DFT results

MgAl2GeO6 (R3), on the lattice of MgAl2SnO6 by r2SCAN (remark: without LO-TO splitting) → highest-frequency Γ mode without LO–TO splitting 676 cm-1
Na2Mn(SO4)2 (C2/c) by r2SCAN+U (remark: without LO-TO splitting) → highest-frequency Γ mode without LO–TO splitting 1167 cm-1
MgLa2Y (P4/mmm, No. 123) by HSE06 (remark: without LO-TO splitting) → highest-frequency Γ mode without LO–TO splitting 182 cm-1
TiV2CN2 (P3m1, No. 156) by r2SCAN (remark: without LO-TO splitting) → highest-frequency Γ mode without LO–TO splitting 689 cm-1
CdTe, (110) biaxial strain, ε = +1% by PBEsol (remark: without LO-TO splitting) → highest-frequency Γ mode without LO–TO splitting 139 cm-1; vs expt.: unstrained CdTe (F-43m): highest zone-centre phonon = 141 cm⁻¹ (Raman scattering)
KH2PO4 (Fdd2) by r2SCAN (remark: without LO-TO splitting) → highest-frequency Γ mode without LO–TO splitting 2609 cm-1
Fe7Pt9 (I4/mmm) by EAM (force field) (remark: not the ground state; doubtful: it relaxed to a cell whose proportions differ from the given one's by over 8%; without LO-TO splitting) → highest-frequency Γ mode without LO–TO splitting 227 cm-1
MoAs2 (P6_3/mmc, No. 194) by MACE-MPA-0 (machine-learned potential) (remark: doubtful: it relaxed to a cell whose proportions differ from the given one's by over 8%; without LO-TO splitting) → highest-frequency Γ mode without LO–TO splitting 264 cm-1